compound; space group; case; method; remark; result; measured
orthorhombic copper germanate; -; zinc incorporated on the germanium sublattice, 1-in-8 replacement; HSE06+D3(BJ); not the ground state; "computed widest gap near the Fermi level 1.486 eV; computed gap between filled and empty levels 0.984 eV; net spin moment of the cell 6 μB; largest spin moment on one atom 0.773 μB"; undoped CuGeO3 (orthorhombic chain germanate, Pmma): band gap 3.5 eV (optical absorption)
barium tellurate; P2₁/c, monoclinic; sulfur incorporated on the oxygen sublattice (site 2 of 4), 1-in-32 replacement; HSE06; -; "computed widest gap near the Fermi level 3.999 eV; computed gap between filled and empty levels 3.999 eV"; -
Ga8As7Sb; Pm; Fe substituting for Ga (site 3 of 8), 1 in 16; HSE06; doubtful: the moment doesn't fit the electron count, so bands are partly filled on this k-mesh; "computed widest gap near the Fermi level 0.596 eV; computed gap between filled and empty levels 0.000 eV; net spin moment of the cell 3.252 μB; largest spin moment on one atom 3.384 μB"; -
Na2MnZrSe4; P2/m; neutral Na vacancy (site 1 of 2), 32-atom cell; HSE06; not the ground state; "computed widest gap near the Fermi level 0.798 eV; computed gap between filled and empty levels 0.000 eV; net spin moment of the cell 19 μB; largest spin moment on one atom 4.451 μB"; -
Zr₄Sr₄O₁₁; P1, triclinic; neutral zirconium vacancy (site 3 of 4), 38 atoms per supercell; HSE06; -; "computed widest gap near the Fermi level 5.280 eV; computed gap between filled and empty levels 5.280 eV"; -
KNaZnO2; C2/c; -; DD-r2SCANH; -; "computed widest gap near the Fermi level 5.049 eV; computed gap between filled and empty levels 5.049 eV"; -
wurtzite cadmium selenide; -; vanadium incorporated on the cadmium sublattice, 1-in-18 replacement; DD-RSH-CAM; doubtful; computed widest gap near the Fermi level 1.451 eV; undoped CdSe (P63mc): band gap 1.7 eV (bulk)
Zn₅MgSSe₅; Cm, monoclinic; neutral zinc vacancy (site 1 of 5), 36 atoms per supercell; r²SCAN; doubtful: the moment doesn't fit the electron count, so bands are partly filled on this k-mesh; "computed widest gap near the Fermi level 2.038 eV; computed gap between filled and empty levels 0.000 eV"; -